Computed values

K₃AlSe₃ [#14]; r2SCAN+rVV10; pressure derivative of the band gap 171 meV/GPa; calculated hydrostatic deformation potential of the gap (dE_g/dlnV) -3.50 eV; calculated hydrostatic deformation potential of the lowest direct gap (dE/d ln V) -3.75 eV; bulk modulus 20.4 GPa
GaVF3 [Pm-3m]; r2SCAN+U; pressure derivative of the band gap -28.2 meV/GPa; calculated hydrostatic deformation potential of the gap (dE_g/dlnV) 2.27 eV; calculated hydrostatic deformation potential of the lowest direct gap (dE/d ln V) 2.27 eV; volume dependence of the magnetic moment, ∂ln m/∂ln V 0.10; bulk modulus 80.3 GPa
potassium nickel trichloride (KNiCl₃) [#185]; r2SCAN+U; pressure derivative of the band gap -29.9 meV/GPa; calculated hydrostatic deformation potential of the gap (dE_g/dlnV) 0.62 eV; calculated hydrostatic deformation potential of the lowest direct gap (dE/d ln V) 0.69 eV; volume dependence of the magnetic moment, ∂ln m/∂ln V 0.04; bulk modulus 20.9 GPa
C₃H₈N₄O₂ [#14]; r2SCAN+rVV10; pressure derivative of the band gap -81.0 meV/GPa; calculated hydrostatic deformation potential of the gap (dE_g/dlnV) 1.12 eV; calculated hydrostatic deformation potential of the lowest direct gap (dE/d ln V) 1.08 eV; bulk modulus 13.8 GPa
SrLa2ZrO6 [R3]; r2SCAN meta-GGA; pressure derivative of the band gap 13.9 meV/GPa; calculated hydrostatic deformation potential of the gap (dE_g/dlnV) -1.41 eV; calculated hydrostatic deformation potential of the lowest direct gap (dE/d ln V) -1.35 eV; bulk modulus 101 GPa
Bi₂ZnCrO₆ [#1]; r2SCAN+U; pressure derivative of the band gap -43.3 meV/GPa; calculated hydrostatic deformation potential of the gap (dE_g/dlnV) 2.67 eV; volume dependence of the magnetic moment, ∂ln m/∂ln V 0.08; bulk modulus 61.5 GPa
BiSbF₈ [#11]; r2SCAN+rVV10; pressure derivative of the band gap -23.5 meV/GPa; calculated hydrostatic deformation potential of the gap (dE_g/dlnV) 0.86 eV; calculated hydrostatic deformation potential of the lowest direct gap (dE/d ln V) 0.61 eV; bulk modulus 36.4 GPa
C5H7BrO2 [P212121]; r2SCAN+rVV10; pressure derivative of the band gap -88.8 meV/GPa; calculated hydrostatic deformation potential of the gap (dE_g/dlnV) 1.09 eV; calculated hydrostatic deformation potential of the lowest direct gap (dE/d ln V) 0.85 eV; bulk modulus 12.3 GPa
Ag4SiO4 [P42/n]; r2SCAN meta-GGA; pressure derivative of the band gap -12.8 meV/GPa; calculated hydrostatic deformation potential of the gap (dE_g/dlnV) 0.84 eV; bulk modulus 66.0 GPa
YAlS₃ [#148]; r2SCAN meta-GGA; pressure derivative of the band gap -7.5 meV/GPa; calculated hydrostatic deformation potential of the gap (dE_g/dlnV) 0.65 eV; calculated hydrostatic deformation potential of the lowest direct gap (dE/d ln V) -0.35 eV; bulk modulus 87.4 GPa
pyrochlore Hg₂Ni₂OF₆; r2SCAN+U; pressure derivative of the band gap 10.9 meV/GPa; calculated hydrostatic deformation potential of the gap (dE_g/dlnV) -1.29 eV; calculated hydrostatic deformation potential of the lowest direct gap (dE/d ln V) -1.29 eV; volume dependence of the magnetic moment, ∂ln m/∂ln V 0.02; bulk modulus 118 GPa
Al(TeO3)F [P21/c]; r2SCAN meta-GGA; pressure derivative of the band gap -4.9 meV/GPa; calculated hydrostatic deformation potential of the gap (dE_g/dlnV) 0.41 eV; calculated hydrostatic deformation potential of the lowest direct gap (dE/d ln V) 0.46 eV; bulk modulus 84.1 GPa
YCrMoO6 [P-31c]; r2SCAN+U; pressure derivative of the band gap -9.5 meV/GPa; calculated hydrostatic deformation potential of the gap (dE_g/dlnV) 1.50 eV; calculated hydrostatic deformation potential of the lowest direct gap (dE/d ln V) 1.86 eV; volume dependence of the magnetic moment, ∂ln m/∂ln V 0.10; bulk modulus 159 GPa
87R-silicon carbide [#160]; r2SCAN meta-GGA; pressure derivative of the band gap 0.3 meV/GPa; calculated hydrostatic deformation potential of the gap (dE_g/dlnV) -0.07 eV; calculated hydrostatic deformation potential of the lowest direct gap (dE/d ln V) -0.31 eV; bulk modulus 228 GPa [expt.: SiC (3C, F-43m): pressure slope of the gap -3.4 meV/GPa (reanalysed experimental data, absorption edge); SiC (zinc blende (3C, beta), F-43m): bulk modulus 225 GPa (quoted earlier experiment)]
tetraphosphorus decasulfide (P₄S₁₀) [#2]; r2SCAN+rVV10; pressure derivative of the band gap -233 meV/GPa; calculated hydrostatic deformation potential of the gap (dE_g/dlnV) 2.39 eV; calculated hydrostatic deformation potential of the lowest direct gap (dE/d ln V) 2.35 eV; bulk modulus 10.3 GPa
weberite-type calcium pyroantimonate; r2SCAN meta-GGA; pressure derivative of the band gap 54.6 meV/GPa; calculated hydrostatic deformation potential of the gap (dE_g/dlnV) -8.48 eV; calculated hydrostatic deformation potential of the lowest direct gap (dE/d ln V) -8.67 eV; bulk modulus 155 GPa [expt.: bulk modulus 154.6 GPa (295 K, high-pressure X-ray diffraction to 9.23 GPa)]